Calculated properties

| compound | space group | case | theory | remark | result | experiment |
|---|---|---|---|---|---|---|
| ordered spinel Li2NiGe3O8 | - | - | r2SCAN+U | - | density of states effective mass for electrons 0.26 m_0; effective conduction band density of states (300 K) 3.4e+18 cm^-3; splitting between the lowest CB and the next like-spin CB 0.63 eV; energy of the opposite-spin conduction band minimum above the CBM 0.07 eV; mh 35 m_0; valence-band density-of-states effective mass 20 m_0 | - |
| intermetallic HfRuGa5 | P4/mmm | - | r2SCAN | - | wavelength of the dip in reflectivity 420 nm; R at the reflectance dip 43 % | - |
| cesium actinium scandium telluride (Cs2AcScTe4) | P2/m | - | r2SCAN+rVV10 | - | valence-band separation Ev1 − Ev2 0.00 eV | - |
| ScMn6Ga6 | Imm2 | - | r2SCAN | - | bulk elastic modulus 85 GPa | - |
| a-Hf0.65Ba0.35O1.65 | - | - | r2SCAN+rVV10 | a learned potential made the glass | mean Born charge of Ba 2.79 e; mean Born charge of Hf 4.64 e; mean Born charge of O -2.42 e | - |
| 4H-SiC channel with a Tb0.7Hf0.3ON0.43 dielectric | - | - | r2SCAN | a learned potential made the glass | insulator density 8.293 g cm⁻³; insulator ε∞ 4.707 | - |
| intermetallic CrMoPt8 | P4/m | - | BEEF-vdW | doubtful: the cell isn't fully relaxed | cell volume per atom 15.4 Å³ per atom | - |
| yttrium copper tungsten oxide (YCuW2O8) | P2/c | - | r2SCAN shifted to the HSE06 gap | - | calculated energy difference ΔE (absorption onset minus band gap) 0.21 eV; threshold energy for direct absorption of 10 per micrometer 2.50 eV; linear absorption coefficient (direct transitions, 589 nm) 0.00 per μm; ideal solar cell efficiency for a 0.5 μm thick absorber with direct absorption only 14.0 % | - |
| Al1 Ga1 O6 Te1 | P42nm | - | r2SCAN | - | effective LO phonon energy ħω_LO 84 meV | - |
| nickel oxyhydroxide | Cm | - | r2SCAN+U | - | O vacancy formation energy E_vac at the surface 0.45 eV | - |
| rubidium ytterbium hafnium fluoride (RbYbHfF7) | Cmcm | - | r2SCAN | - | volume-normalized absorption cross section of a small nanosphere in water (400–700 nm) 1.3 μm²/μm³; volume-normalized absorption cross section of a small nanosphere in water (700–1350 nm) 3.7 μm²/μm³ | - |
| Au6 Fr2 S3 Se1 | Cm | - | r2SCAN | doubtful | electron band mass 0.36 m_0 | - |
| intermetallic Sc3Zn8Al | R3m | Sn_Al, 1 in 4 | r2SCAN+SOC | doubtful: it includes the strain energy of another functional's geometry | energy of substitution 0.35 eV | - |
| barium hafnium selenide (Ba2HfSe4) | P21/m | V_Hf^{×}, 28-atom cell, from the pure elements | optB88-vdW | doubtful: it includes the strain energy of another functional's geometry | energy of formation 5.88 eV | - |
| sodium silver plutonium telluride (Na2Ag2PuTe4) | C2/m | - | r2SCAN+rVV10 | - | mean atoms-in-molecules (AIM) charge on Na 0.86 e; mean atoms-in-molecules (AIM) charge on Ag 0.05 e; mean atoms-in-molecules (AIM) charge on Pu 1.57 e; mean atoms-in-molecules (AIM) charge on Te -0.85 e | - |
| Cu3Sn(PO4)4 | Pm | 119Sn Mössbauer spectrum | r2SCAN | - | tin isomer shift referenced to SnO2 or CaSnO3 -0.06 mm/s; QS(Sn) -1.07 mm/s; zz component of the Sn electric-field-gradient tensor in its principal axis system 12.9 ×10²¹ V/m²; (Vxx − Vyy)/Vzz at the Sn site 0.04 | - |
| MoP | P-6m2 | +1% biaxial strain in the (11-20) plane | r2SCAN | - | min. optical phonon freq. at Γ (imag. as negative) 387.1 cm-1; electron-phonon interaction constant lambda 0.289; electron MFP at room temperature 10.16 nm | - |
| intermetallic VRh2Ga | I4/mmm | (100)-oriented surface, 3.9 Å film | HISS | - | density of states N(E) averaged over approximately EF ± 0.2 eV 0.170 states/eV per atom; spin polarization ratio near the Fermi energy -40.02 %; largest local spin magnetic moment μ_spin 2.178 μB | - |
| hafnium zirconium tin sulfide (HfZrSnS6) | Cm | +2% biaxial strain in the (001) plane, other dimensions held | rVV10 | without LO-TO splitting | maximum zone-center phonon frequency (no LO-TO splitting) 312 cm-1 | - |
| A15 trimolybdenum silicide | Pm-3n | - | r2SCAN | - | unit cell dimension a 4.890 Å; density 8.973 g cm⁻³; mean nearest-neighbour distance 2.517 Å; minimum distance from Mo to its nearest neighbors 2.445 Å; largest Mo–ligand distance in the first coordination shell 2.995 Å | a = 4.89 Å, density = 8.97 g/cm³ (cubic, theoretical density) |
| calcium magnesium selenide (Ca4MgSe5) | R-3m | at 300 K | r2SCAN+rVV10 | - | cubic anharmonic force as a percentage of the harmonic force at classical thermal displacements 19; % of heat-carrying phonon scattering from 4ph processes 12; percentage of lattice thermal conductivity from wave-like tunnelling 6 | - |
| intermetallic LaMg7Cu5 | Imm2 | - | r2SCAN | - | ε1 at 633 nm -12; imaginary part of the dielectric constant at a wavelength of 633 nm 14 | - |
| intermetallic LaAu2Ga | P63/mmc | - | r2SCAN | - | ε1 at 633 nm -2.6; imaginary part of the dielectric constant at a wavelength of 633 nm 11 | - |
| m-zirconia | - | N_O–Cl_O | PBE0 | Cl_O–N_O(+5) may not be converged | metastable (+5/+4) CTL above the VBM 1.83 eV | - |